[MS-PBEl] V₃Ti₂CN₄ (No. 187): calculated band gap = 0.00 eV
[HSE06] Ni₃PdTi₂HfP₄ (No. 6), biaxial ε∥ = -2%, (001) plane: calculated band gap = 0.00 eV
[SOGGA] TiHfSi (No. 69): calculated band gap = 0.00 eV
[HSE06] MnPo (No. 216): calculated band gap = 2.18 eV
[HSE06] EuSiTeO₆ (No. 149): calculated band gap = 0.63 eV
[PBEsol] TaHfSi (No. 46): calculated band gap = 0.00 eV
[r2SCANh] SnPd₁₂Cu₃S₇ (No. 160): calculated band gap = 0.00 eV
[HSE06] ErAgS2 (I41md) (remark: 4f levels left out): calculated band gap = 1.89 eV
[GLLB-SC] VCuRb₂S₄ (No. 70), after r2SCAN+rVV10 structural relaxation: calculated band gap = 2.21 eV
[HSE06] GeTa₂C₂Sn (No. 119): calculated band gap = 0.00 eV
[HSE06+D3(BJ)] TaTi₂HfS₂Te₅Se (No. 6): calculated band gap = 0.00 eV
[r2SCAN] Ga₂Ru₂La₂B (No. 12): calculated band gap = 0.00 eV
[r2SCAN] ZnPd₂CaSr (No. 44): calculated band gap = 0.00 eV
[DD-RSH-CAM] Cu2InGaS4 (I-4): calculated band gap = 2.25 eV
[HSE06+D3] CdPb₂I₆ (No. 162), biaxial ε∥ = -1.5%, (0001) plane: calculated band gap = 3.16 eV
[TASK] SO2 (P212121), +4.5% shear strain between [001] and [010]: calculated band gap = 3.58 eV
[sX-LDA] Mg2Pd2Pt4B (I4/mmm): calculated band gap = 0.00 eV
[HSE06+D3] Lu₂S₃ (No. 166), biaxial ε∥ = +2%, (0001) plane: calculated band gap = 3.16 eV; vs lab value: unstrained Lu2S3 (R-3c): band gap 3.44 eV (295 K, optical absorption edge)
[HLE17] GeSiO₄ (No. 13): calculated band gap = 3.63 eV
[HSE06] BiBrCl2 (Cm): calculated band gap = 3.81 eV
[HSE12] Al2RuGa3 (R-3m), on the lattice of Mg2RuGa3: calculated band gap = 0.00 eV
[HSE06] UGaCl₆ (No. 12): calculated band gap = 2.26 eV
[DD-r2SCANH with spin-orbit coupling] stannite ZnCu₂SiS₄: calculated band gap = 2.73 eV; vs lab value: ZnCu2SiS4 (wurtz-stannite, Pmn21): band gap 2.97 eV (300 K, indirect)
[HSE06] SnInAu (No. 216): calculated band gap = 0.00 eV